Crystal & Space group & Case & Method & Volume [Å³ per atom] & experiment \\
\hline
VCoSi & P6$_{3}$mc, no. 186 & - & hybrid DFT (HSE06) & 12 & VCoSi (Pnma): volume 12.23 Å³/atom (293 K, diffraction) \\
Cr2GeO5 & P-1 & - & r²SCAN+U+rVV10 & 10 & - \\
Mo$_{2}$Mn$_{3}$Al & Cmmm, no. 65 & - & DFT (PBEsol) & 12 & - \\
Li6AmO6 & R-3m & - & DFT (r2SCAN) & 11 & - \\
aurous sulfide (Au$_{2}$S) & Pn$\bar{3}$m, no. 224 & uniaxial strain ε = -0.8% along [111] & DFT (PBEsol) & 24 & unstrained Au2S (Pn-3m): volume 21.09 Å³/atom (diffraction) \\
AgCuNp$_{2}$O$_{8}$ & P$\bar{1}$, no. 2 & - & DFT (r2SCAN) & 13 & - \\
CrSb$_{3}$S$_{8}$ & R$\bar{3}$m, no. 166 & - & r²SCAN+rVV10 & 22 & - \\
Pr$_{21}$Fe$_{8}$C$_{12}$Bi$_{7}$ & Fm$\bar{3}$m, no. 225 & - & DFT (r2SCAN) & 23 & volume 22.19 Å³/atom (293 K, diffraction) \\